DFT results

HgCdTe2 (100) [zincblende (110)] on Zr2N2S (0001) | r²SCAN+rVV10 | work of separation: 0.380 J/m² | shortest distance across: 2.34 Å | interface dipole: 0.177 eV
Hf2PtS4Se2 (P3m1) | BEEF-vdW | shear modulus (Hill average): 17.16 GPa | Young's modulus (Hill average): 42.51 GPa | elastic constant C11: 125.6 GPa | elastic constant C12: 27.21 GPa
F7Na2NiV (Imma) | r²SCAN+U (remark: has imaginary modes) | most imaginary phonon frequency: -54 cm-1 | highest phonon frequency: 634 cm-1 | highest longitudinal phonon frequency at gamma: 629 cm-1
Al11GaMg17 (Cm), B in an interstitial position | MS2 | binding energy of one added B atom: -1.05 eV | volume that one added B atom takes up: 2.6 Å³ | change of the cell's net moment with one B atom added: 0.00 μB
BaPdS2 (110) on AgCd2GaS4 (110) | r²SCAN+rVV10 | work of separation: 0.47 J/m² | shortest distance across: 2.55 Å | interface dipole: -1.35 eV
rhombohedral LaFeO3 (R-3c), +2.4% biaxial strain in the (0001) plane, other dimensions held | AM05 | calculated band gap: 0.00 eV
TiSi (001)/Ba2Bi2O5 (100) Schottky contact | r²SCAN+rVV10 with HSE06 band edges (remark: this method failed a lab check: a barrier's change between two metals on one substrate) | electron barrier: 0.586 eV | hole barrier: 2.14 eV
F6MnTl (P-1) | r²SCAN+U | mean Bader basin volume (Tl): 15.2 Å³ | mean Bader basin volume (Mn): 7.5 Å³ | mean Bader basin volume (F): 14.8 Å³
MoPd4Rh (P2/m) | DFT-r2SCAN | formation energy: -0.05 eV/atom
Al2In2P3Sb (Cm) | DFT-HSE06 | calculated band gap: 1.44 eV
AsCaSbSrZn (Cmc21) | r²SCAN+rVV10 and r²SCAN | elastic constant (C11): 102 GPa | elastic constant (C12): 34.0 GPa | elastic constant (C13): 30.8 GPa | elastic constant (C22): 75.2 GPa | elastic constant (C23): 28.6 GPa | elastic constant (C33): 63.4 GPa
AlCaPdSi (R3m) | DFT-r2SCAN | density: 4.075 g/cm³ | mean distance to the nearest neighbour: 2.613 Å | lattice constant a: 4.237 Å | lattice constant c: 15.85 Å | mean distance from Si to its 6 nearest neighbours: 2.641 Å
Bi4In (C2/m) | r²SCAN+rVV10 | electrons per atom (filled shells, In 5s): 1.4 | band centre from the Fermi level (filled shells, In 5s): -4.82 eV | electrons per atom (filled shells, In 5p): 1.7 | electrons per atom (filled shells, Bi 6s): 1.9 | band centre from the Fermi level (filled shells, Bi 6s): -10.88 eV | electrons per atom (filled shells, Bi 6p): 3.1
PdSiSr (P213) | DFT-r2SCAN | permittivity at 633 nm (ε1): 1.4 | permittivity at 633 nm (ε2): 19
GaMg4Y5 (P4/mmm) | DFT-r2SCAN | colour CIELAB (L*): 78 | colour CIELAB (a*): 1 | colour CIELAB (b*): 0.00 | colour CIELAB (C*): 1
I4K2O20U3 (P-1) | DFT-r2SCAN | shear modulus: 18.1 GPa | Young's modulus: 44.0 GPa | Poisson ratio: 0.22 | density: 5.54 g/cm³ | hydrostatic bulk modulus: 23.4 GPa | universal anisotropy index: 1.4
BaLu4O8Pb (Amm2) | DFT-PBEsol | lowest optical phonon at the zone centre (negative if imaginary): 22.61 cm⁻¹ | mean electronic relative permittivity: 5.012 | long-wavelength refractive index (mean over directions): 2.239
FGeSr (R-3m) | PET-MAD-S 1.6 (machine-learned potential) | lowest optical phonon at the zone centre (negative if imaginary): 89.63 cm⁻¹
O14P4SnV2 (P1) | r²SCAN+U | energy above hull: 0.0 meV/atom | density: 3.60 g/cm³ | formation energy with spin-orbit coupling: -2.433 eV/atom
Sr4PdIr2O9 (P1) | r²SCAN shifted to the HSE06 gap | calculated onset above band gap: 0.04 eV | onset of direct absorption at 10 per μm: 2.87 eV | direct absorption at 589 nm: 5.0 per μm | efficiency of an ideal solar cell 0.5 μm thick by direct absorption: 28.5 %
AlCr5Mn6 (Cmmm) | DFT-r2SCAN | states at the Fermi level per eV per atom of its element (Cr 3d): 0.83 | states at the Fermi level per eV per atom of its element (Mn 3d): 0.25 | states at the Fermi level per eV per atom of its element (Al 3p): 0.25
FePtRh4 (P4/mmm) | DFT-r2SCAN | electrons per atom (filled shells, Fe 3d): 6.5 | band centre from the Fermi level (filled shells, Fe 3d): -3.65 eV | electrons per atom (filled shells, Rh 4d): 8.2 | band centre from the Fermi level (filled shells, Rh 4d): -2.97 eV | electrons per atom (filled shells, Pt 5d): 8.8 | band centre from the Fermi level (filled shells, Pt 5d): -3.88 eV
ZnGaAlTe4 (I-4) | DFT-HSE06 | calculated least direct gap: 2.50 eV | calculated band gap with spin-orbit coupling: 1.65 eV | calculated least direct gap with spin-orbit coupling: 2.19 eV
amorphous Al83Zr17 oxide | r²SCAN+rVV10 (remark: a learned potential made the glass) | density: 3.782 g/cm³ | Young's modulus: 171.300 GPa | mean coordination of the cations: 5.017 | mean bond length: 1.890 Å | formation energy: -3.308 eV/atom
CsH2I (Pmmn), +2.4% biaxial strain in the (001) plane | DFT-HSE06 | calculated band gap: 5.43 eV
Br6InKMn2 (C2/c) | r²SCAN+U+rVV10 | electrons per atom (filled shells, K 3p): 6.0 | band centre from the valence band top (filled shells, K 3p): -13.14 eV | electrons per atom (filled shells, Mn 3d): 5.2 | band centre from the valence band top (filled shells, Mn 3d): -4.02 eV | electrons per atom (filled shells, In 5s): 1.9 | band centre from the valence band top (filled shells, In 5s): -2.20 eV
C2H7N7 (Pnma) | r²SCAN+rVV10 | volume: 9.6 Å³/atom; vs measured: volume = 10.49 Å³/atom (273 K, diffraction)
Br3C2Ce2I2Sm2 (C2/m) | DFT-HSE06 (remark: 4f levels left out) | calculated band gap: 0.00 eV
Li3Np2RbS6 (C2/m) | r²SCAN+rVV10 shifted to the HSE06 gap | calculated onset above band gap: 0.12 eV | onset of direct absorption at 10 per μm: 2.64 eV | direct absorption at 589 nm: 0.00 per μm | efficiency of an ideal solar cell 0.5 μm thick by direct absorption: 17.5 %
Th3Pd4 (R-3) | DFT-r2SCAN | bulk modulus: 110 GPa
AuCu4In (F-43m) | DFT-r2SCAN | states at Fermi level with spin-orbit coupling: 0.33 per eV per atom
amorphous germanium-tellurium-selenium-sulfur (27 at.% Ge, 26 at.% Te, 26 at.% Se and 21 at.% S) | r²SCAN+rVV10 (remark: a learned potential made the glass; its conductivities tend to be high) | Cahill-Pohl minimum thermal conductivity at 300 K: 0.27 W/(m K) | Cahill-Pohl minimum thermal conductivity at high temperature: 0.28 W/(m K) | longitudinal speed of sound: 2.33 km/s | transverse speed of sound: 1.31 km/s